| formula | space group | method | volume [Å³/atom] | observed |
|---|---|---|---|---|
| double perovskite barium magnesium tungstate | - | revPBE+D3 | 13.4 | volume = 13.35 Å³/atom (diffraction) |
| Sc4HfAs5 | Immm | DFT-r2SCAN | 20.2 | - |
| C7H7BrO4 | #2 | SevenNet-0+D3(BJ) (machine-learned potential) | 11.0 | - |
| rhombohedral bismuth telluride | - | optB86b-vdW | 34.7 | volume = 33.87 Å³/atom (diffraction) |
| Li3InAl2S6 | #82 | DFT-PBEsol | 20.5 | - |
| LuGaTe3 | #36 | PET-OMat-S+D3(BJ) (machine-learned potential) | 32.0 | - |
| CaSrSb | #139 | DFT-r2SCAN | 34.7 | - |
| Y4Al4O11 | P1 | DFT-r2SCAN | 10.7 | - |
| BaCl2 | I41/amd | r2SCAN+rVV10 | 44.4 | BaCl2 (Fm-3m): volume = 32.95 Å³/atom (diffraction) |
| CsCl-type nitinol | - | PET-OMat-S (machine-learned potential) | 13.6 | TiNi (P21/m): volume = 13.70 Å³/atom (diffraction) |
| titanium tin carbide MAX phase | - | vdW-DF-cx | 14.6 | - |
| MoPd7 | #139 | DFT-r2SCAN | 14.9 | - |